Simulation summary

triclinic RbCd2PuCl8 in P-1 / r2SCAN+rVV10 / formation energy per atom -1.86 eV per atom
CaFe4Sb12 in Im-3 / r2SCAN+DMFT at 600 K with no U on the anions and a fixed double counting, paramagnetic, from the conductivity under 0.5 eV / effective plasma frequency ωp from the DMFT optical spectral weight below 0.5 eV 2.21 eV
tetragonal Rb2NaHoCl6 in I4/m / r2SCAN+rVV10 / electron band mass 2.40 m0
tetragonal W2CrIr9 in P4/mmm / r2SCAN meta-GGA / W magnetic moment 0.14 Bohr magnetons / Cr magnetic moment 2.87 Bohr magnetons
trigonal AcNpTiO6 in P312 / r2SCAN meta-GGA / modulus of the Np atomic spin moment with SO coupling 1.64 Bohr magnetons / total spin magnetic moment with spin-orbit coupling 1.84 μB per formula unit
tetragonal Li2CN2 in I4/mmm, nitrogen self-interstitial (N(i)) / r2SCAN with HSE06 band edges / (+1/0) donor level above the valence band 2.61 eV / (+1/0) donor level below the conduction band 2.28 eV / (0/-1) acceptor level above the valence band 3.47 eV / (0/-1) acceptor level below the conduction band 1.42 eV / (-1/-2) double acceptor level above the valence band 4.00 eV / (-1/-2) double acceptor level below the conduction band 0.89 eV
SmNi2As2 in I4/mmm / r2SCAN meta-GGA / spectral width of the hyperbolic regime 0.00 eV / avg. Im ε_inter for λ from 800 to 2500 nm 31
orthorhombic HgZnSe2 in Pna2_1, antisite selenium on the zinc sublattice (Se(Zn)), in the growth that favours it most / r2SCAN+rVV10 with HSE06 band edges / defect formation enthalpy with the Fermi energy at midgap 1.39 eV
crystalline MoTiN2/a-HfSiO4 stack / r2SCAN with HSE06 band edges (remark: a learned potential made the glass; doubtful) / hole Schottky barrier 4.852 eV
tetragonal Gd2CoGa8 in P4/mmm / r2SCAN meta-GGA / average volume per atom 17.9 Å^3/atom
Pt(111) [Fm-3m] on Pd(111) [Fm-3m] / r2SCAN+rVV10 / ideal work of separation 4.04 J/m^2 / shortest interatomic distance across the interface 2.75 Å / Φ(Pt) − Φ(Pd) 0.548 eV
orthorhombic ZnAl4S7 in Pmn2_1, at 600 K / r2SCAN+rVV10 / lattice thermal conductivity 1.6 W/m·K / lattice thermal conductivity κl in the absence of isotopic disorder 1.7 W/m·K / phonon thermal conductivity for a grain size of 100 nm 1.3 W/m·K / lattice component of thermal diffusivity 1.0 mm²/s / ρc_v 1.64 MJ/(m³ K) / anharmonic phonon line width in % of frequency (heat-capacity-weighted average) 3.2
monoclinic La6Ni2Rh in P2_1/c / r2SCAN meta-GGA / maximum ρλ over the transport axes 36.7 ×10⁻¹⁶ Ω m²
orthorhombic Y3Mg2Ru in Cmmm / r2SCAN meta-GGA / plasma frequency ωp 2.57 eV / rms electron group velocity at EF 3.65 ×10⁵ m/s / product of resistivity and mean free path 29.5 ×10⁻¹⁶ Ω m² / minimum unscreened plasma frequency 2.35 eV / maximum plasma energy ħω_p 2.79 eV / electrical resistivity times electron mean free path (ρ·λ) for transport along the best axis 24.3 ×10⁻¹⁶ Ω m²
monoclinic PoSeS in P2_1/m / r2SCAN+rVV10 / energy above the convex hull 0.0 meV atom⁻¹ / cohesive energy 2.84 eV per atom / ρ_calc 6.36 g/cm³ / ΔEf with SOC 0.021 eV per atom
AuGeAs in C2 / HSE06 + SOC / undoped conductivity-to-relaxation-time ratio in the third most conductive principal direction at 300 K 8.1e-05 ×10¹⁸ per Ω m s / undoped conductivity-to-relaxation-time ratio in the third most conductive principal direction at 600 K 0.025 ×10¹⁸ per Ω m s / undoped conductivity-to-relaxation-time ratio in the third most conductive principal direction at 900 K 0.27 ×10¹⁸ per Ω m s
monoclinic RhAg2Au8 in C2/m / r2SCAN meta-GGA / absorptive part of the interband relative permittivity at 0.5 eV 75 / absorptive part of the interband relative permittivity at 0.75 eV 40 / absorptive part of the interband relative permittivity at 1 eV 45 / absorptive part of the interband relative permittivity at 1.25 eV 36 / absorptive part of the interband relative permittivity at 1.5 eV 27 / absorptive part of the interband relative permittivity at 2 eV 14
A15 Mo3Al in Pm-3n, Al 2p3/2 core level / HSE06 hybrid DFT / Fermi-level-referenced binding energy (BE) 71.84 eV
Pt4Au5 in I4/mmm / r2SCAN meta-GGA / partial DOS of Pt 5d states at EF per eV and Pt atom 1.00 / partial DOS of Au 5d states at EF per eV and Au atom 0.19
trigonal C6H15N3OP2 in P-3 / r2SCAN+rVV10 / energy above the convex hull 193 meV atom⁻¹ / cohesive energy 4.12 eV per atom / ρ_calc 1.47 g/cm³
orthorhombic Cr2Ni3Pt3 in Fmmm / MACE-MPA-0 (machine-learned potential) / polycrystalline transverse sound velocity 2.789 km s⁻¹ / θD from the mean sound velocity 389.5 K
monoclinic MnNpBr5 in C2/c / r2SCAN+U / magnetic moment 1.29 μB/atom
hauerite (MnS2) / optB86b-vdW / average volume per atom 13.9 Å^3/atom [experimental value: volume = 18.76 Å³/atom (diffraction)]
Sr2Au6Zn3 in R-3c / r2SCAN meta-GGA / absolute value of the nuclear quadrupole coupling constant of zinc 11.6 MHz / highest ν_NQR(Zn) 3.12 MHz
rutile MgF2 / r2SCAN meta-GGA / rate of change of band-gap energy with temperature at 300 K -1.26 meV/K / zero-point motion correction to the bandgap -893 meV / ΔEg at 300 K relative to the static-lattice gap -1071 meV / Eg(300 K) − Eg(0 K) -178 meV / directionally averaged high-frequency permittivity 2.00 [experimental value: electronic permittivity = 1.91 (rutile)]
CsH3As4O12 in P1 / HSE06 hybrid DFT / theoretical smallest direct band-gap energy Eg,dir 5.14 eV / theoretical Eg^SOC 5.11 eV
orthorhombic La3Cu4Ga4 in Immm / r2SCAN meta-GGA / average QTAIM atomic volume of La 23.0 Å3 / average QTAIM atomic volume of Cu 19.0 Å3 / average QTAIM atomic volume of Ga 20.4 Å3
tetragonal WRhPt2 in I-4m2 / r2SCAN meta-GGA / real permittivity ε′ at 633 nm 18 / imaginary part of the dielectric function at 633 nm 38
tetragonal SrPd2GaSn in P4/nmm / r2SCAN meta-GGA / partial DOS of Sr 4d states at EF per eV and Sr atom 0.54 / partial DOS of Pd 4d states at EF per eV and Pd atom 0.26 / partial DOS of Ga 4s states at EF per eV and Ga atom 0.043 / partial DOS of Ga 4p states at EF per eV and Ga atom 0.73 / partial DOS of Sn 5s states at EF per eV and Sn atom 0.067 / partial DOS of Sn 5p states at EF per eV and Sn atom 0.62
Fe3CoNi4 in R3m, Cu substituting for Ni (site 3 of 4), 6.25% Cu / DFT (PBEsol) / lattice parameter a 2.455 Å / cell length c 48.53 Å / average distance from the dopant site to its 12 nearest neighbors 2.469 Å / per-atom volume change ΔV/V0 0.088 %
orthorhombic Ca2Au3Sb in Fmmm / r2SCAN meta-GGA / mean Bader effective charge QB of Ca 1.47 e / mean Bader effective charge QB of Au -0.81 e / mean Bader effective charge QB of Sb -0.51 e
cubic NaBrO3 in P2_13, p-type transport / HSE06 + SOC (remark: The holes are so heavy that they may hop rather than move in bands, which the calculation assumes) / thermopower at 900 K for a doping level of 1e+18 cm⁻³ 837 μV/K / thermopower at 900 K for a doping level of 1e+19 cm⁻³ 638 μV/K / thermopower at 900 K for a doping level of 1e+20 cm⁻³ 439 μV/K / thermopower at 900 K for a doping level of 1e+21 cm⁻³ 237 μV/K